Calculated properties

Compound; Symmetry; System; Functional; Remark; Result; expt.
Y(SeO₃)F; P-1; -; DFT-HSE06; -; calculated band gap 5.70 eV; -
MgCl₂·2H₂O; C2/m; -; r2SCAN+rVV10; -; calculated minimum direct energy gap 6.09 eV; -
Pt5Al3; Pbam; -; DFT-r2SCAN; -; E_f -0.96 eV per atom; formation enthalpy = -704 kJ/mol (quoted from the de Boer and Pretorius compilations)
LaAu5In; P4/nmm; -; DFT-r2SCAN; -; E_f -0.57 eV per atom; -
interface between a-Zr₀.₈Si₀.₂O₂ and 4H-SiC; -; -; dielectric-dependent PBE0; a learned potential made the glass; calculated energy gap of the insulator 6.102 eV; -
CuNiV₄O₁₂; C2; -; r2SCAN+U and HSE06; -; highest polar LO phonon frequency 1041 cm-1; -
RbMg(CO₃)F; P-62m; (10-10) face, O termination above Rb, from the bulk band edges; DFT-r2SCAN; -; surface EA 0.93 eV; -
Ba₂ZnMoO₆; Fm-3m; -; DFT-r2SCAN; -; "O 2p orbital occupancy per atom 5.1; occupied O 2p band center relative to the valence band maximum -1.97 eV"; -